DFT results

formula	symmetry	case	experimental value	theory	remark	result
MgGeP2O8	C2/m	-	-	HSE06+BSE	-	ground-state direct-exciton binding energy 0.897 eV; RI at 589 nm (incl. excitons) 1.713
cadmium carbodiimide	I-4m2, #119	-	-	HSE06+BSE	-	ground-state direct-exciton binding energy 0.958 eV; lowest optically allowed excitonic transition energy 3.343 eV; RI at 589 nm (incl. excitons) 1.957
hcp argon	P6_3/mmc, #194	at 4 gigapascals	Ar (Fm-3m) at ambient pressure: exciton binding = 2.06 eV (by optical transmission); Ar (solid, Fm-3m) at ambient pressure: refractive index = 1.291 (at 589 nm, 20 K)	G0W0+BSE	-	ground-state direct-exciton binding energy 1.563 eV; lowest optically allowed excitonic transition energy 11.92 eV; RI at 589 nm (incl. excitons) 1.475
tungstyl chloride	Pmc2_1, #26	(100)-plane biaxial strain: -2%	-	HSE06+BSE	-	ground-state direct-exciton binding energy 0.671 eV
β-magnesium molybdate	C2/m, #12	ε = +4.5% along [100], all other strain components zero	unstrained MgMoO4 (C2/m): refractive index = 1.82 (powder, at 589 nm, least principal value, grain immersion in white light)	HSE06+BSE	-	ground-state direct-exciton binding energy 2.404 eV; lowest optically allowed excitonic transition energy 4.232 eV; RI at 589 nm (incl. excitons) 1.907
CsGeSbBr6	P312, #149	-	-	G0W0+BSE	-	ground-state direct-exciton binding energy 1.030 eV; lowest optically allowed excitonic transition energy 3.648 eV; RI at 589 nm (incl. excitons) 2.127
calcite calcium carbonate	R-3c, #167	under biaxial strain of +2.25% in the (10-10) plane, other dimensions fixed	unstrained CaCO3 (calcite, R-3c): refractive index = 1.6 (at 589 nm, single value)	G0W0+BSE	-	ground-state direct-exciton binding energy 3.127 eV; lowest optically allowed excitonic transition energy 7.084 eV; RI at 589 nm (incl. excitons) 1.639
C6H11NS5	P1, #1	-	-	HSE06+BSE	-	ground-state direct-exciton binding energy 2.171 eV
Ag3SiF7	Cm, #8	(100)-plane biaxial strain: +1.5%	-	HSE06+BSE	-	ground-state direct-exciton binding energy 1.554 eV; lowest optically allowed excitonic transition energy 2.176 eV
PbFI	-	ultrathin sheet	-	G0W0+BSE	-	ground-state direct-exciton binding energy 0.747 eV; lowest optically allowed excitonic transition energy 3.828 eV
LuScO2S	P4mm, #99	with the lattice vectors of LaScO2S	-	HSE06+BSE	doubtful	ground-state direct-exciton binding energy 0.376 eV; RI at 589 nm (incl. excitons) 2.396
silicon(IV) oxide	P6_322, #182	under uniaxial strain of -2.4% in the [0001] direction	unstrained SiO2 (amorphous, fused quartz): refractive index = 1.46 (visible); unstrained SiO2 (α-quartz, P3121): exciton binding energy = 0.6 eV (single crystal, approximate, absorption edge minus first exciton peak)	HSE06+BSE	-	ground-state direct-exciton binding energy 1.312 eV; RI at 589 nm (incl. excitons) 1.502
sulfurous anhydride	P2_1, #4	-	SO2 (Aea2): refractive index = 1.48 (film, at 670 nm, 85 K, two-angle laser interferometry)	G0W0+BSE	-	ground-state direct-exciton binding energy 3.280 eV; lowest optically allowed excitonic transition energy 3.964 eV; RI at 589 nm (incl. excitons) 1.567
Pb2B2SiO7	P-421m	-	-	HSE06+BSE	-	ground-state direct-exciton binding energy 0.600 eV; RI at 589 nm (incl. excitons) 2.250
Si3TeO8	C2, #5	with the lattice vectors of TeSe3O8	-	HSE06+BSE	-	ground-state direct-exciton binding energy 1.812 eV; lowest optically allowed excitonic transition energy 2.612 eV; RI at 589 nm (incl. excitons) 1.798
ordered Mo0.75W0.25O3	Cm, #8	(001)-plane biaxial strain: +1%	-	G0W0+BSE	-	ground-state direct-exciton binding energy 0.583 eV; RI at 589 nm (incl. excitons) 2.365
CsBH2F2	P1, #1	-	-	HSE06+BSE	-	ground-state direct-exciton binding energy 2.284 eV; lowest optically allowed excitonic transition energy 5.364 eV; RI at 589 nm (incl. excitons) 1.510
dilithium oxide	P4_2/mnm, #136	under uniaxial strain of +0.75% in the [100] direction	unstrained Li2O (Fm-3m): refractive index = 1.644 (at 589.3 nm, 293 K)	HSE06+BSE	-	ground-state direct-exciton binding energy 0.712 eV; lowest optically allowed excitonic transition energy 4.495 eV; RI at 589 nm (incl. excitons) 1.887
SrZnF4	I41/a	+0.5% biaxial strain in the (100) plane	unstrained SrZnF4 (I41/a): refractive index = 1.455 (at 589 nm)	HSE06+BSE	-	ground-state direct-exciton binding energy 1.656 eV; lowest optically allowed excitonic transition energy 5.913 eV; energy at which optical absorption first reaches 10 per micrometre 5.775 eV; R(589 nm) 4.225 %; RI at 589 nm 1.517
LaTiTaO6	P-31c	-	-	HSE06+BSE	doubtful	ground-state direct-exciton binding energy 0.820 eV; lowest optically allowed excitonic transition energy 4.438 eV; RI at 589 nm (incl. excitons) 2.237
LiO2Cl	Cmcm, #63	-	-	HSE06+BSE	-	ground-state direct-exciton binding energy 3.263 eV; lowest optically allowed excitonic transition energy 3.920 eV
tricalcium divanadate	C2/m, #12	-	Ca3V2O8 (R3c): refractive index = 1.89 (single crystal)	HSE06+BSE	-	ground-state direct-exciton binding energy 1.812 eV; lowest optically allowed excitonic transition energy 3.964 eV; RI at 589 nm (incl. excitons) 2.029
SrYF5	P4/mmm, #123	-	-	G0W0+BSE	-	ground-state direct-exciton binding energy 1.188 eV; lowest optically allowed excitonic transition energy 8.686 eV; RI at 589 nm (incl. excitons) 1.610
C6H2B2Cl2S4	P-1, #2	at 2 gigapascals	-	G0W0+BSE	-	ground-state direct-exciton binding energy 0.684 eV; lowest optically allowed excitonic transition energy 3.904 eV; RI at 589 nm (incl. excitons) 2.073